Computed values

DFT-PBEsol predicts that ordered Mg1.5Zn0.5Au (P4/mmm) has a lowest optical phonon at the zone centre (negative if imaginary) of 60.79 cm⁻¹. r2SCAN+U+rVV10 gives ZnNi2O3(O2) (Pmmn) a nearest neighbours (O–O) of 1.32 Å, a nearest neighbours (Zn–O) of 1.92 Å and a nearest neighbours (Ni–O) of 1.93 Å. an estimate of Ce³⁺'s light (PBEsol ΔSCF and a learned potential's force constants) predicts that LiY(CO3)2 (I-42d) has an estimated Stokes shift of Ce³⁺ of 0.54 eV and an estimated width of each of Ce³⁺'s two emission bands at 300 K of 293 meV. PET-OMat-S (machine-learned potential) predicts that CrCo4Ga3 (P4/mmm) has a lowest optical phonon at the zone centre (negative if imaginary) of 95.41 cm⁻¹.